body-centered cubic magnesium metal by DFT (r2SCAN) → London penetration depth 29 nm, coherence length 12000 nm, Sommerfeld coefficient with phonon enhancement 1.3 mJ/(K² mol of formula units), states of both spins at Fermi level 0.39 per eV per atom, plasma energy 8.3 eV, root mean square Fermi speed 1.23 ×10⁶ m/s [expt.: Mg (P63/mmc): Sommerfeld coefficient = 1.3 mJ/(mol K²) (from the heat capacity)]